DFT results

ZnMnCl6 (space group P-31m) / r2SCAN+U+rVV10 / calculated lowest direct bandgap: 1.22 eV
Ti8GaN4 (space group I4/m) / MACE-MPA-0 (machine-learned potential) / ΔE_f: -1.3 eV per atom
Zr6RhBi2 (space group No. 189) / DFT (r2SCAN) / shear modulus of elasticity: 61 GPa / Young's modulus (Y): 156 GPa
hexagonal CdSe(11-20) on top of CaO2(001) / r2SCAN+rVV10 with HSE06 band edges / valence-band edge of the film above that of the substrate: 0.585 eV / conduction-band edge of the film above that of the substrate: -3.07 eV
barium trimolybdate (space group No. 14), molybdenum self-interstitial (Mo(i)) / r2SCAN with HSE06 band edges / ε(6+/5+) − E_v: 1.51 eV / E_c − ε(6+/5+): 2.25 eV / ε(3+/2+) − E_v: 2.71 eV / E_c − ε(3+/2+): 1.05 eV
SrMoF6 (space group No. 148) / r2SCAN+U / net magnetic moment μ: 0.2 Bohr magnetons per atom
HfNi5P (space group P4/mmm) / DFT (r2SCAN) / mean imaginary dielectric constant ε₂ due to interband transitions at wavelengths of 800 to 2500 nm: 34
Na3MoBr7 (space group Cm) / r2SCAN+U+rVV10 / formation energy relative to the convex hull: 105 meV per atom / ρ: 3.33 g/cm^3
La6Sb2Te3S (space group No. 12) / hybrid DFT (HSE06) / calculated bandgap: 0.0 eV
AgGaTe2 (space group I-42d) / r2SCAN+rVV10 / mean linear expansion coefficient α at 100 K: 4.6 ×10⁻⁶ K⁻¹ / mean linear expansion coefficient α at 200 K: 6.8 ×10⁻⁶ K⁻¹ / mean linear expansion coefficient α at 300 K: 7.4 ×10⁻⁶ K⁻¹ / mean linear expansion coefficient α at 400 K: 7.6 ×10⁻⁶ K⁻¹ / mean linear expansion coefficient α at 500 K: 7.7 ×10⁻⁶ K⁻¹ / mean linear expansion coefficient α at 700 K: 7.8 ×10⁻⁶ K⁻¹; vs lab value: linear thermal expansion coefficient 4.2 10⁻⁶/K
CdInGaSnP4 (1 0 1) (space group No. 16) / r2SCAN+rVV10 (remark: may be polar) / surface energy per unit area: 0.9 J m-2
Ti4W2Ge3C3 (space group C2/c) / DFT (r2SCAN) / EFG tensor eigenvalue V_zz for W: -2.50 ×10²¹ V/m² / asymmetry parameter of the electric field gradient at W: 0.91
Sc2ZnO (space group R-3m) / DFT (r2SCAN) / net magnetic moment μ: 0.0 Bohr magnetons per atom
Cm2O2S (space group No. 164) / DFT (r2SCAN) / mean atomic volume: 18 Å³/atom
CrAu14Sn (space group No. 38) / DFT (r2SCAN) / net magnetic moment μ: 0.0 Bohr magnetons per atom
Ge3O4 (space group No. 55) / DFT (r2SCAN) / CBM effective mass: 0.76 m_e
cryolite-type sodium hexafluoronickelate(III) / r2SCAN+U / single-crystal elastic constant C11: 87.5 GPa / single-crystal elastic constant C12: 42.7 GPa / single-crystal elastic constant C13: 30.1 GPa / single-crystal elastic constant C22: 106 GPa / single-crystal elastic constant C23: 32.3 GPa / single-crystal elastic constant C33: 92.3 GPa
Fe3O2(PO4)2 (space group No. 14) / r2SCAN+U / mean net atomic charge of Fe from Bader analysis: 2.02 e / mean net atomic charge of P from Bader analysis: 3.91 e / mean net atomic charge of O from Bader analysis: -1.39 e
CaZnAs (space group C2/m), (010) surface, 8.4 Å film / HSE12s / surface ionisation energy: 3.4 eV
chalcopyrite silver gallium sulfide (space group No. 122) / DFT (r2SCAN) / mean atomic volume: 22 Å³/atom; vs lab value: volume 21.30 Å³/atom (diffraction)
Zr8C2O (space group No. 12) / DFT (r2SCAN) / CIE 1976 lightness: 76 / a* value: -1 / b* value: 2 / C*: 2
Ta5Mn6Al (space group No. 71) / DFT (r2SCAN) / Ta 5d partial density of states at the Fermi level per eV per Ta atom: 0.14 / Mn 3d partial density of states at the Fermi level per eV per Mn atom: 0.93 / Al 3p partial density of states at the Fermi level per eV per Al atom: 0.18
LiHgTaS4 (space group I-4), (112) surface / r2SCAN+rVV10 / surface energy per unit area: 0.4 J m-2
La2RhPt7P (space group Amm2) / DFT (r2SCAN) / intensity reflection coefficient at 450 nm: 53 % / intensity reflection coefficient at 550 nm: 58 % / intensity reflection coefficient at 633 nm: 61 % / intensity reflection coefficient at 650 nm: 61 %
VO2 (space group P1) / r2SCAN+U and HSE06 (remark: signs depend on the cell's orientation) / piezoelectric modulus e11: -0.99 C/m² / piezoelectric modulus e12: -1.57 C/m² / piezoelectric modulus e13: -0.30 C/m² / piezoelectric modulus e14: 0.76 C/m² / piezoelectric modulus e15: 0.27 C/m² / piezoelectric modulus e16: 0.04 C/m²
BaCaZnTe3 (space group No. 63) / HISS / mean atomic volume: 34 Å³/atom
DyAgTe2 (space group No. 113) / DFT (r2SCAN) / mean atomic volume: 30 Å³/atom
P-3m1 MgBe2N2(0001) on I4/mmm Ba2ZrS4(001) / r2SCAN+rVV10 / work per unit area to separate the interface into two free surfaces: 0.481 J m-2 / closest atomic contact across the interface: 2.34 Å / interface dipole: 0.353 eV
Sr2Sn3O8 (space group No. 12), valence-band holes / r2SCAN with spin–orbit coupling (remark: The holes are so heavy that they may hop rather than move in bands, which the calculation assumes) / maximum power factor per unit relaxation time (PF/τ) at 300 K: 14 ×10¹⁰ W/(m K² s) / maximum power factor per unit relaxation time (PF/τ) at 600 K: 20 ×10¹⁰ W/(m K² s) / maximum power factor per unit relaxation time (PF/τ) at 900 K: 23 ×10¹⁰ W/(m K² s)
BaAlSbS4 (space group P21/m) / r2SCAN with spin–orbit coupling / SOC-induced valence-band spin splitting: 0.00 meV / valence-band spin-splitting coefficient α: 0.00 eV Å / conduction-band spin splitting: 0.00 meV / coefficient α of the linear-in-k spin splitting in the conduction band: 0.00 eV Å
Cr2VMoO6 (space group No. 146) / r2SCAN+U (remark: without LO-TO splitting) / maximum zone-center phonon frequency (no LO-TO splitting): 665 cm-1
WFeB (space group No. 62) / DFT (r2SCAN) / net magnetic moment μ: 0.0 Bohr magnetons per atom